We ran DFT-r2SCAN on ordered inverse spinel SnZn₂O₄ (space group No. 91) and found that its bulk modulus is 164 GPa. As measured, SnZn2O4 (inverse cubic spinel, Fd-3m) has a bulk modulus of 150 GPa (300 K, high-pressure synchrotron powder XRD).
When RuBi₂LaO₈ (space group No. 65) is calculated with DFT-r2SCAN, the field gradient Vzz (La) is 16.5 ×10²¹ V/m², the field gradient's asymmetry (La) is 0.16, the quadrupole coupling size (La) is 82.3 MHz, the highest NQR line (La) is 17.6 MHz, the field gradient Vzz (Bi) is -30.7 ×10²¹ V/m² and the field gradient's asymmetry (Bi) is 0.67.
When YCd2SbO6 (space group R3) is calculated with DFT-r2SCAN, the energy above hull is 6 meV/atom, the cohesive energy is 4.67 eV/atom, the density is 6.70 g/cm³ and the formation energy with spin-orbit coupling is -2.081 eV/atom.
We ran DFT-r2SCAN on a SnGe(101) slab (space group No. 11) and found that its work function is 4.44 eV.
When mobile holes (h⁺) in BeCN₂ (space group No. 119) is calculated with HSE06 + spin-orbit coupling, the highest power factor over relaxation time (300 K) is 19 ×10¹⁰ W/(m K² s), the highest power factor over relaxation time (600 K) is 47 ×10¹⁰ W/(m K² s) and the highest power factor over relaxation time (900 K) is 80 ×10¹⁰ W/(m K² s).
We ran optB88-vdW on TaGaO₄ (space group No. 65) (uniaxially strained by +1% along [010]) and found that its energy relative to the unstrained cell is 0.655 meV/atom and its uniaxial stress, positive in tension is 2.174 GPa.
When NiZrHfAs (space group No. 11) is calculated with DFT-r2SCAN, the field gradient Vzz (As) is 1.87 ×10²¹ V/m², the field gradient's asymmetry (As) is 0.65, the quadrupole coupling size (As) is 14.1 MHz and the highest NQR line (As) is 7.51 MHz.
When hexagonal TiB₂ is calculated with r2SCAN + spin-orbit coupling (remark: The undoped crystal's own electrons and holes change the coefficient by 10 μV/K or more up to 10²¹ per cm³ at 300 K, up to 10²¹ at 600 K and up to 10²¹ at 900 K, and the second set's often at heavier doping and lower temperature too. Those values, of which some even have their sign reversed, hang on the overlap, and on giving electrons and holes the same relaxation time. r2SCAN can close a real gap), the undoped Seebeck coefficient (a, 300 K) is -17 μV/K, the undoped Seebeck coefficient (a, 600 K) is -33 μV/K, the undoped Seebeck coefficient (a, 900 K) is -42 μV/K, the undoped Seebeck coefficient (c, 300 K) is -20 μV/K, the undoped Seebeck coefficient (c, 600 K) is -40 μV/K and the undoped Seebeck coefficient (c, 900 K) is -54 μV/K.
When a nanosheet of AsS₂ (space group No. 5) (thickness 1 layer) is calculated with HSE06+D3, the mean electron effective mass is 0.92 m_e.
When a gold atom occupying a vanadium lattice site in V₂MgO₄ (space group No. 141) (substituted fraction x = 1/8) is calculated with DFT-r2SCAN, the density of states within about 0.4 eV of the Fermi level is 0.381 states/eV per atom, the spin polarisation near the Fermi level is -4.70 %, the net spin moment of the cell is 0.941 μB and the largest spin moment on one atom is 1.593 μB.
When Hf2MnPt9 (space group P4/mmm) is calculated with DFT-r2SCAN, the volume is 15.7 Å³/atom.
We ran r2SCAN + spin-orbit coupling on mobile holes (h⁺) in ThNaKF₆ (space group No. 147) (remark: The holes are so heavy that they may hop rather than move in bands, which the calculation assumes) and found that its Seebeck coefficient at 600 K (doping 1e+18 per cm³) is 861 μV/K, its Seebeck coefficient at 600 K (doping 1e+19 per cm³) is 662 μV/K, its Seebeck coefficient at 600 K (doping 1e+20 per cm³) is 464 μV/K and its Seebeck coefficient at 600 K (doping 1e+21 per cm³) is 263 μV/K.
We ran DFT-r2SCAN on TiLaN₂ (space group No. 59) and found that its field gradient Vzz (La) is -7.02 ×10²¹ V/m², its field gradient's asymmetry (La) is 0.39, its quadrupole coupling size (La) is 35.0 MHz, its highest NQR line (La) is 7.38 MHz, its field gradient Vzz (Ti) is -3.65 ×10²¹ V/m² and its field gradient's asymmetry (Ti) is 0.58.
When Al₄AgMgBa₂ (space group No. 12) (uniaxially strained by -0.8% along [010]) is calculated with TM, the computed band gap is 0.00 eV.
We ran DFT-r2SCAN on TaYbF₇ (space group No. 11) and found that its electron density of states mass is 15 m_e, its effective density of conduction states at 300 K is 1.5e+21 per cm³, its distance to the next conduction band is 0.00 eV and its distance to the next valence band is 0.00 eV.
When Li₃Na₃Sb₂F₁₂ (space group No. 230) is calculated with DFT-r2SCAN, the quadrupole coupling of ¹²¹Sb is 1.09 mm/s.